DFT results

HSE06 predicts that BiCa2BaAs (P4mm) has a calculated smallest direct gap of 1.90 eV, a calculated fundamental gap including spin–orbit effects of 1.40 eV and a calculated lowest direct energy gap with spin–orbit effects of 1.46 eV.

HSE06 predicts that CdZnSeS (P3m1) has a calculated smallest direct gap of 1.66 eV, a calculated fundamental gap including spin–orbit effects of 1.52 eV and a calculated lowest direct energy gap with spin–orbit effects of 1.52 eV. In the lab, Cd0.5Zn0.5S0.5Se0.5 (wurtzite, P63mc) shows a band gap of 2.43 eV (film, 300 K, optical transmission).

HSE06 gives Nd2Br5 (P2_1/m) (remark: 4f levels left out) a calculated smallest direct gap of 1.05 eV.

HSE06 gives Y2Br5 (P21/m) a calculated smallest direct gap of 1.15 eV.

HSE06 predicts that KRbH2Br4 (I422) has a calculated smallest direct gap of 5.73 eV, a calculated fundamental gap including spin–orbit effects of 5.55 eV and a calculated lowest direct energy gap with spin–orbit effects of 5.55 eV.

HSE06 predicts that Ni2BiSmO6 (R3) (remark: 4f levels left out) has a calculated smallest direct gap of 2.19 eV and a calculated fundamental gap including spin–orbit effects of 2.01 eV.

HSE06 predicts that CuLaRbSe3 (Cmcm) has a calculated smallest direct gap of 0.81 eV.

HSE06 gives SrGeTeO6 (P312) a calculated smallest direct gap of 5.32 eV, a calculated fundamental gap including spin–orbit effects of 5.14 eV and a calculated lowest direct energy gap with spin–orbit effects of 5.31 eV.